rock-salt rubidium chloride by GGA-PBEsol => compression modulus 17 GPa [observed: bulk modulus = 16.3 GPa (295 K, average of room-temperature measurements in Landolt-Börnstein)]
CaCu5-type YFe5 by r²SCAN => ferromagnetic stabilization energy relative to the lowest competing magnetic order 163 meV per magnetic atom
CaAl2HfO6 (P4/mmm), using the SrAl2HfO6 cell parameters by r2SCAN+rVV10 (remark: doubtful) => orientationally averaged effective hole mass (harmonic average) 0.841 m_0
Mn3Ga (P2_1/m), biaxially strained by +0.5% in the (010) plane by GGA-PBE => ΔE vs. the undeformed cell 0.520 meV per atom, average in-plane stress (tensile positive) 1.581 GPa
ordered Si0.5Ge0.5 (R-3m) by HSE => theoretical minimum direct band gap 1.226 eV
CuTiTe2 (P3m1) by r²SCAN => density 6.21 g/cm³, E_hull (compound itself excluded from the hull) 155 meV per atom, energy of cohesion 3.74 eV/atom, total density of states (TDOS) at E_F 0.17 per eV per atom
ordered K0.5Li0.5Br (P4/mmm) by GGA-PBEsol => V/N 28.8 Å^3/atom
NaCl-type magnesium selenide by DFT-LDA => compression modulus 69 GPa [observed: bulk modulus = 62.8 GPa (powder, energy-dispersive X-ray diffraction under pressure)]
calcium digermanide (P-3m1) by DFT-LDA => lowest q = 0 optical phonon frequency ν_opt (minus sign if imaginary) 163.0 cm-1
α-beryllium sulfate by GGA-PBEsol => Voigt–Reuss–Hill shear modulus 33.32 GPa, isotropic Young's modulus in the Voigt–Reuss–Hill (VRH) scheme 74.03 GPa, second-order elastic constant C11 80.99 GPa, second-order elastic constant C12 -22.34 GPa, second-order elastic constant C13 24.92 GPa
TlSe-type KInS2 (I4/mcm) by r2SCAN, fully quasi-harmonic => mean linear thermal expansion coefficient at 300 K within the full quasi-harmonic approximation (r2SCAN) 28.9 10⁻⁶/K
Sr3ZnN (Pm-3m) by r²SCAN => V/N 28.7 Å^3/atom
C54-titanium disilicide, at 6 gigapascals by optB88-vdW => electronic density of states near the Fermi level (within about 0.2 eV) 0.365 states/eV per atom
LiRh6P4 (P-6m2) by r²SCAN => density 8.32 g/cm³, energy of cohesion 5.16 eV/atom, total density of states (TDOS) at E_F 0.39 per eV per atom
SiPt (Pmma) by GGA-PBEsol => lowest q = 0 optical phonon frequency ν_opt (minus sign if imaginary) -124.4 cm-1
Ba2Pd6Cd11 (R-3m) by r²SCAN => density 8.86 g/cm³, energy of cohesion 2.52 eV/atom, total density of states (TDOS) at E_F 0.42 per eV per atom
TiNbMoSi6 (P2) by PET-OMAD-S (machine-learned potential) => Voigt–Reuss–Hill shear modulus 118.7 GPa, isotropic Young's modulus in the Voigt–Reuss–Hill (VRH) scheme 286.9 GPa
beryllium tungstate (I4_1/amd) by GGA-PBE => shear modulus G 141.6 GPa, modulus of elasticity in tension 359 GPa
CrTiF5 (C2/c) by r2SCAN+U+rVV10 => highest magnetic moment on any atom 3.03 μB, net magnetization 0.00 T, ferromagnetic stabilization energy relative to the lowest competing magnetic order -11.9 meV per magnetic atom [observed: saturation moment per atom = 0.254 μB (spontaneous, extrapolated to 0 K)]
Pd (Fm-3m), -3% biaxial strain in the (001) plane, other dimensions held by r²SCAN => electronic density of states near the Fermi level (within about 0.2 eV) 1.899 states/eV per atom, ⟨v_F⟩ 3.150 10⁵ m/s, Drude plasma energy ħω_p averaged over directions 7.820 eV, ħω_p,ab 7.832 eV, c-axis unscreened plasma energy 7.797 eV, bulk resistivity × MFP, directional mean 4.059 10⁻¹⁶ Ω m² [observed: unstrained Pd (Fm-3m): plasma energy = 6.5 eV (crystalline, Drude fit), plasma energy = 5.5 eV]
K2NbO3(OH) (Cm) by at 0 K, r2SCAN => largest linear electro-optic coefficient at constant strain 77.28 pm/V, clamped Pockels figure of merit n³r maximised over direction 573.1 pm/V, max. n³r^S/ε (ε parallel to the field) 15.87 pm/V
TiVIr3Zn (P4/nmm) by r²SCAN => compression modulus 251 GPa
Hf2Ir2GeSe (P-4m2) by r2SCAN+rVV10 => V/N 18.9 Å^3/atom
KBaNbO4 (Aem2) by HSE => magnetic moment 0.00 μB/atom